Calculated properties

When a (100)-oriented tetragonal Fr₄OCl₂ surface [#139] (5.8 Å slab) is calculated with HISS, the surface electron affinity is 1.0 eV.
We ran r2SCAN+U on orthorhombic BaCo(PO₄)F [#19] and found that its Curie Weiss temperature is -14 K.
When orthorhombic La₄NiPdN₄ [#65] ((001)-plane biaxial strain: +3.6%, cell clamped out of plane) is calculated with HSE06 (remark: doubtful: the average over energy may be far from the value at the Fermi level itself, and can even change the other way), the density of states within about 0.2 eV of the Fermi level is 0.041 states/eV per atom.
When rhombohedral BeCd₄S₄Se [#160] is calculated with PBEsol, the formation energy is -0.6 eV/atom.
We ran r2SCAN on Te substituting for Se in Co3Sn2Se2 [R-3m] (1 in 8) and found that its density of states within about 0.4 eV of the Fermi level is 0.489 states/eV per atom, its spin polarisation near the Fermi level is -31.81 %, its net spin moment of the cell is 14.15 μB and its largest spin moment on one atom is 1.269 μB.
When Fe2AlGe [Fmm2] is calculated with PET-OMat-S (machine-learned potential), the transverse speed of sound in a polycrystal is 3.533 km/s and the elastic Debye temperature is 514.9 K.
We ran r2SCAN on cubic W₃Ge [#223] (keeping the Cr₃Ge lattice) (remark: without LO-TO splitting) and found that its highest zone-center phonon frequency is 415 cm-1.
We ran r2SCAN on tetragonal Na₃PS₄ and found that its electron mass (in the ab plane) is 0.66 m_e and its electron mass (along c) is 0.63 m_e.
We ran r2SCAN and r2SCAN+rVV10 on tetragonal SiTe₂ [#122] and found that its highest polar longitudinal frequency is 387 cm-1.
We ran B1WC on monoclinic SnPbSb₂O₄ICl [#8] ((2+2) SL) and found that its computed band gap is 2.7 eV.
We ran r2SCAN+U on Mn3Cr2V(PO4)6 [P1] and found that its electron mass (along [11−1]) is 0.91 m_e, its electron mass (at 10° from [1−1−1]) is 3.3 m_e and its electron mass (at 9° from [1−11]) is 4.4 m_e.
We ran r2SCAN on orthorhombic TiRuO₄ [#65] and found that its volume is 11 Å³/atom.
We ran r2SCAN on BeSnN2 [I-42d] and found that its field gradient Vzz (Be) is -0.118 ×10²¹ V/m², its field gradient's asymmetry (Be) is 0.00, its quadrupole coupling size (Be) is 0.151 MHz, its highest NQR line (Be) is 0.076 MHz, its field gradient Vzz (Sn) is 2.07 ×10²¹ V/m² and its field gradient's asymmetry (Sn) is 0.00.
We ran r2SCAN on monoclinic Fe₇Ga₃ [#12] and found that its states at the Fermi level per eV per atom of its element (Fe 3d) is 0.43, its states at the Fermi level per eV per atom of its element (Ga 4s) is 0.036 and its states at the Fermi level per eV per atom of its element (Ga 4p) is 0.23.
When rhombohedral NiMoF₆ [#148] is calculated with MACE-MPA-0 (machine-learned potential), the lowest optical phonon at the zone centre (negative if imaginary) is 87.37 cm⁻¹.
We ran r2SCAN+U on BaCoRhO6 [P1] and found that its elastic constant (C45) is 0.2 GPa, its elastic constant (C46) is -15.9 GPa and its elastic constant (C56) is 0.0 GPa.
We ran r2SCAN+rVV10 on monoclinic Na₃PuHf₂Te₆ [#12] and found that its net magnetic moment is 0.0 μB/atom.
We ran r2SCAN on CaFePN [P4/nmm] and found that its site moments (Fe) is 1.55 μB and its site moments (N) is -0.03 μB.
When a (010)-oriented monoclinic Rb₂Se₅ surface [#12] (8.5 Å slab) is calculated with HSE06, the computed band gap is 1.8 eV.
When rhombohedral CoTcO₃ [#155] is calculated with r2SCAN (remark: the magnetic order is undecided), the net magnetic moment is 0.0 μB/atom.
When monoclinic NiCo₃Se₈ [#12] is calculated with r2SCAN+rVV10, the shear modulus is 20.9 GPa, the Young's modulus is 56.4 GPa, the Poisson ratio is 0.35, the density is 6.73 g/cm³, the hydrostatic bulk modulus is 52.8 GPa and the universal anisotropy index is 2.4.
We ran r2SCAN+rVV10 on tetragonal AgCuInGaSe₄ [#82] and found that its elastic constant (C16) is 0.9 GPa.
When tetragonal BaPdPtAl₂ [#129] is calculated with r2SCAN, the plasma frequency is 4.57 eV, the rms Fermi velocity is 5.52 ×10⁵ m/s, the resistivity times mean free path is 13.7 ×10⁻¹⁶ Ω m², the lowest plasma frequency is 3.10 eV, the highest plasma frequency is 5.15 eV and the resistivity times mean free path along best axis is 10.5 ×10⁻¹⁶ Ω m².
When Cd2Zn3S2Se3 [Imm2] is calculated with r2SCAN+SOC, the mean electron effective mass is 0.13 m_e.
We ran r2SCAN+rVV10 on a (211)-oriented cubic Cu₃AsTe₄ surface [#215] and found that its surface energy is 0.5 J/m2.
When aluminum at the magnesium position in tetragonal MgHfN₂ [#141] (in the growth limit that most favours this defect) is calculated with r2SCAN with HSE06 band edges, the formation energy with Fermi level at valence band top (charge +1) is -0.91 eV and the formation energy with Fermi level at valence band top (charge 0) is 0.87 eV.
When a P6₃/mmc Zr(101̄0)/I4/mcm BaTe₂(112) stack is calculated with r2SCAN+rVV10, the shortest distance across is 2.83 Å and the interface dipole is 0.457 eV.
When rhombohedral Mg₃ZrCo₈ [#160] is calculated with r2SCAN, the magnetisation is 0.86 T and the spin polarisation at Fermi level is -60 %.
We ran r2SCAN on tetragonal TiRh₄Zn₂Ga [#123] and found that its elastic constant (C11) is 342 GPa, its elastic constant (C12) is 126 GPa, its elastic constant (C13) is 162 GPa, its elastic constant (C33) is 309 GPa, its elastic constant (C44) is 105 GPa and its elastic constant (C66) is 86.0 GPa.
We ran r2SCAN+rVV10 on rhombohedral Sr₂NiCu [#160] and found that its elastic constant (C11) is 65.2 GPa, its elastic constant (C12) is 25.5 GPa, its elastic constant (C13) is 10.9 GPa, its elastic constant (C33) is 38.6 GPa, its elastic constant (C44) is 5.5 GPa and its elastic constant (C14) is 2.2 GPa.
We ran r2SCAN on Cs2Cu3ZrF12 [R-3m] and found that its volume is 17 Å³/atom. In experiments on it, the volume is 16.79 Å³/atom (292 K, diffraction).
We ran r2SCAN on hexagonal LaSc₂Ga₆ [#191] and found that its unscreened plasma energy of free electrons is 4.06 eV, its least unscreened plasma energy over polarisations is 3.61 eV, its lowest plasmon is 13.80 eV, its sunlight absorbed by an opaque piece is 48 %, its daylight through a 10 nm film is 25 % and its width of hyperbolic range is 0.00 eV.